DFT results

* DyVO4 (I41/amd): HSE06 (remark: 4f levels left out) calculated minimum direct energy gap 4.49 eV; vs experiment: band gap 3.65 eV (powder, diffuse reflectance)
* cubic ZnS2 (Pa-3): r2SCAN0 calculated minimum direct energy gap 3.82 eV
* monoclinic Sn2Be2AsP3 (C2): HSE06 calculated minimum direct energy gap 1.60 eV, bandgap calculated with spin–orbit coupling (SOC) 1.44 eV, theoretical density 4.34 g/cm³, decomposition energy ΔE_d (compound minus competing phases) 13 meV atom⁻¹
* triclinic C12H20CuN10O6 (P-1): HSE06 calculated minimum direct energy gap 4.25 eV
* hexagonal NaCsSeO4 (P6_3): HSE06 calculated minimum direct energy gap 5.92 eV, bandgap calculated with spin–orbit coupling (SOC) 5.86 eV
* tetragonal Cu2Ba4OSe2F4 (P-4m2): HSE06 calculated minimum direct energy gap 2.09 eV
* orthorhombic Bi2ZnBa2 (Ibam): GW (G0W0 from r2SCAN) calculated minimum direct energy gap 0.97 eV, quasiparticle renormalization factor Z at the VBM 0.76, QP weight at the CBM 0.76
* monoclinic SmPrCs2Se4 (P2/m): HSE06 (remark: 4f levels left out) calculated minimum direct energy gap 2.55 eV
* NiTa2O6 (P42/mnm), on the r2SCAN+U structure: HISS calculated minimum direct energy gap 5.29 eV
* half-Heusler PtTiGe (F-43m): HSE06 calculated minimum direct energy gap 2.55 eV, bandgap calculated with spin–orbit coupling (SOC) 1.52 eV, calculated lowest direct bandgap including spin-orbit interaction 2.44 eV
* orthorhombic ZrGeTe4 (Cmc2_1): r2SCANh calculated minimum direct energy gap 1.09 eV
* trigonal PrNdO2CN2 (P3m1): HSE06 (remark: 4f levels left out) calculated minimum direct energy gap 4.95 eV
* monoclinic Y4GeTe4 (C2/m): HSE06 calculated minimum direct energy gap 0.93 eV, bandgap calculated with spin–orbit coupling (SOC) 0.00 eV
* monoclinic SnPb5S6 (C2/m): HSE06 calculated minimum direct energy gap 0.52 eV, bandgap calculated with spin–orbit coupling (SOC) 0.11 eV, calculated lowest direct bandgap including spin-orbit interaction 0.11 eV
* tetragonal MoSnHfO6 (P4_2nm): HSE06 calculated minimum direct energy gap 1.90 eV
* trigonal LaLi3N2 (P-3m1): HSE06 calculated minimum direct energy gap 2.35 eV
* monoclinic AuRb4ICl2 (P2/m): HSE06 calculated minimum direct energy gap 3.82 eV, bandgap calculated with spin–orbit coupling (SOC) 3.75 eV, calculated lowest direct bandgap including spin-orbit interaction 3.75 eV
* monoclinic AcLaK2S4 (P2/m): HSE06 calculated minimum direct energy gap 3.61 eV, bandgap calculated with spin–orbit coupling (SOC) 3.51 eV, calculated lowest direct bandgap including spin-orbit interaction 3.53 eV
* monoclinic Cr3NaK2H12 (C2/c): r2SCANh calculated minimum direct energy gap 3.04 eV, theoretical density 2.21 g/cm³, decomposition energy ΔE_d (compound minus competing phases) 22 meV atom⁻¹
* rhombohedral SnCaN2 (R-3m): HSE06 calculated minimum direct energy gap 2.90 eV, bandgap calculated with spin–orbit coupling (SOC) 2.84 eV; vs experiment: band gap 2.3 eV (UV-vis diffuse reflectance)
* monoclinic YErLi2Se4 (P2/m): r²SCAN (remark: 4f levels left out) calculated minimum direct energy gap 2.01 eV
* orthorhombic NbZrN3 (Pnma): HSE06 calculated minimum direct energy gap 0.48 eV, bandgap calculated with spin–orbit coupling (SOC) 0.49 eV, theoretical density 7.08 g/cm³, decomposition energy ΔE_d (compound minus competing phases) 68 meV atom⁻¹
* NH4F·NH3 (Pca21): HSE06 calculated minimum direct energy gap 6.54 eV, bandgap calculated with spin–orbit coupling (SOC) 6.54 eV
* triclinic Mn2F5 (P-1): r2SCAN+U calculated minimum direct energy gap 1.19 eV